Computed values

Calculations on KInS₂ in R3̄m, #166 (start: r²SCAN) with G0W0 from r2SCAN yield a lowest direct r2SCAN+G0W0 bandgap of 3.43 eV and an Eg,dir − Eg (G0W0 on r2SCAN) of 0.18 eV.
With r2SCAN+rVV10, we obtain for SrAlH₅ in Ama2, #40 a ΔHf of -0.42 eV atom⁻¹.
Experimentally, unstrained CaF2 (Fm-3m) has a band gap of 11.8 eV. With HSE06@PBE, we obtain for calcium fluoride (CaF₂) in Pmc2₁, #26 (under +1.12% shear between [100] and [010]) a theoretical band gap of 8.62 eV.
With PBEsol, we obtain for ScGaB2N4 in Amm2 (remark: doubtful) a hole eff. mass (directional harmonic avg.) of 2.718 m_0.
Calculations on CuAu-ordered GaAlAs2 in P-4m2 (-3.6% uniaxial strain along [001], other dimensions held) with GW (G0W0 from PBE) yield a theoretical band gap of 1.68 eV.
Calculations on GeC in R-3m (+1.2% biaxial strain in the (0001) plane) with PBE+D3(BJ) yield a total energy per atom referenced to zero strain of 4.624 meV atom⁻¹ and a mean in-plane normal stress in the tension-positive convention of 4.874 GPa.
Calculations on zinc-blende BeS in F-43m (+3% uniaxial strain along [111], other dimensions held) with PET-OMAD-S (machine-learned potential) yield a frequency of the lowest Γ-point optical mode (negative values denote imaginary frequencies) of 535.2 1/cm.
Calculations on LiRh₂Ga in Fm3̄m, #225 with r2SCAN yield a volume of 12.8 A^3/atom.
With r2SCAN, we obtain for Sr8YNi in R-3m a volume of 48.8 A^3/atom.
With r2SCAN+U, we obtain for Na6Li4Cr5F24 in I41/a a volume of 11.2 A^3/atom.
With PBEsol, we obtain for lithium orthotitanate (Li₄TiO₄) in Cmcm, #63 (under +6.75% shear between [001] and [010]) a theoretical direct band gap of 4.658 eV.
Calculations on PdBe4Zn in P63mc with r2SCAN, from the Fermi surface yield a ⟨ħω_p⟩ of 1.97 eV.
With r2SCAN+rVV10, we obtain for ReO₂Cl₂ in C2/m, #12 an elastic shear modulus of 21 GPa and a Young modulus of 53 GPa.
With r2SCAN, we obtain for BaLaAgTe3 in Cmcm (remark: without LO-TO splitting) a highest-frequency Γ mode without LO–TO splitting of 140 1/cm.
Experiment gives LiAlSi (F-43m) a volume of 17.38 Å³/atom (diffraction). With PET-OMAD-S (machine-learned potential), we obtain for LiAlSi in P4/nmm a volume of 17.4 A^3/atom.
Experimentally, MoCoB (Pnma) has a volume of 10.39 Å³/atom (diffraction). With r2SCAN, we obtain for MoCoB in Pnma, #62 a volume of 10.1 A^3/atom.